compound, symmetry, case, method, remark, theoretical smallest valence-to-conduction band gap at the same k-point [eV], experimental value
GaGeP, P3m1, -, BLYP, doubtful: the gap is so narrow that the bands may be crossed or inverted, 0.024, -
CdGa2O4, Fd-3m, in the ZnGa2O4 lattice, HSE, -, 4.147, "unstrained CdGa2O4 (Fd-3m): band gap 3.5 eV (powder, diffuse reflectance)"
anatase TiO2, I41/amd, uniaxial [001] strain of -0.8%, DD-RSH-CAM, -, 5.028, "unstrained TiO2 (anatase, I41/amd): smallest direct gap 3.5 eV"
Ga7AlSe5S3, P3m1, under 1 GPa pressure, DD-r2SCANH, -, 2.508, -
GaBNP(11-20) slab, P3m1, slab thickness = 7.9 Å, LDA, -, 1.295, -
Hg2MgSTe2, I-4m2, (110) plane strained biaxially by +1%, B3PW91, -, 1.230, -
ZnSe, R3m, (0001) plane strained biaxially by -1%, PBEsol+D3(BJ), -, 1.137, "unstrained ZnSe (zincblende, F-43m): band gap 2.7 eV (298 K)"
Ca3Mg2Cu2As4, P-3m1, -, DSH, -, 1.659, -